First-principles data

With r2SCAN+U, we obtain for NdFeO3 [Pnma] a vibrational entropy (50 K) of 6.5 J/(mol K), a vibrational entropy (100 K) of 25.0 J/(mol K), a vibrational entropy (200 K) of 67.0 J/(mol K), a vibrational entropy (298 K) of 103.5 J/(mol K), a vibrational entropy (600 K) of 181.0 J/(mol K) and a vibrational entropy (1000 K) of 242.5 J/(mol K). When it is measured, the standard entropy is 123.9 J/(mol K) (298.15 K). With r2SCAN+rVV10, we obtain for tetragonal Cs2ThBr5Cl [I4mm] a vibrational entropy (50 K) of 132.3 J/(mol K), a vibrational entropy (100 K) of 250.2 J/(mol K), a vibrational entropy (200 K) of 392.4 J/(mol K), a vibrational entropy (298 K) of 478.8 J/(mol K), a vibrational entropy (600 K) of 633.6 J/(mol K) and a vibrational entropy (1000 K) of 747.9 J/(mol K).